optB88-vdW gives cubic perovskite rubidium calcium tribromide an atomic volume of 36 Å³/atom. r2SCAN+rVV10 gives monoclinic BaPdAuBi₂ (P2₁/m, no. 11) an atomic volume of 27 Å³/atom. DFT-r2SCAN gives tetragonal Pb₄CdS₃Se₂ (I4mm, no. 107) an atomic volume of 27 Å³/atom. DFT-HSE06 gives monoclinic CsVOBr₂Cl₂ (C2, no. 5) an atomic volume of 33 Å³/atom. DFT-r2SCAN gives orthorhombic Mg₃Au₂Ga₂ (Cmmm, no. 65) an atomic volume of 18 Å³/atom. r2SCANh gives monoclinic Li₃Ba₂TaN₄ (C2/c, no. 15) an atomic volume of 15 Å³/atom. DFT-r2SCAN gives orthorhombic ZrPtBe (Pnma, no. 62) an atomic volume of 15 Å³/atom. r2SCAN+D3(BJ) gives triclinic NaLiCdSiS₂Se₂ (P1, no. 1) an atomic volume of 23 Å³/atom. r2SCAN+U gives triclinic V₂Si₂O₇ (P1̄, no. 2) an atomic volume of 11 Å³/atom. DFT-r2SCAN gives Sc2Zr4In3 (C2/m) an atomic volume of 23 Å³/atom. DFT-r2SCAN gives triclinic Pt₃RhO₅ (P1, no. 1) an atomic volume of 12 Å³/atom. PET-OMat-S (machine-learned potential) gives tetragonal Mn₃Au₅ (P4/mmm, no. 123) an atomic volume of 17 Å³/atom. r2SCANh predicts that monoclinic Sr₂B₂O₅ (distrontium diborate) (P2₁/c, no. 14) has an atomic volume of 14 Å³/atom. In the lab, it shows a volume of 13.58 Å³/atom (diffraction). DFT-HSE06 predicts that tetragonal ordered Mg₀.₅Cd₀.₅PtIn (P4̄m2, no. 115) (biaxial ε_∥ = -1%, (001) plane) has an atomic volume of 21 Å³/atom. DFT-r2SCAN predicts that orthorhombic Na₃Y₂(BO₃)₃ (Amm2, no. 38) has an atomic volume of 11 Å³/atom. r2SCAN+rVV10 predicts that tetragonal Mg₄MnTe₄S (I4̄, no. 82) has an atomic volume of 30 Å³/atom.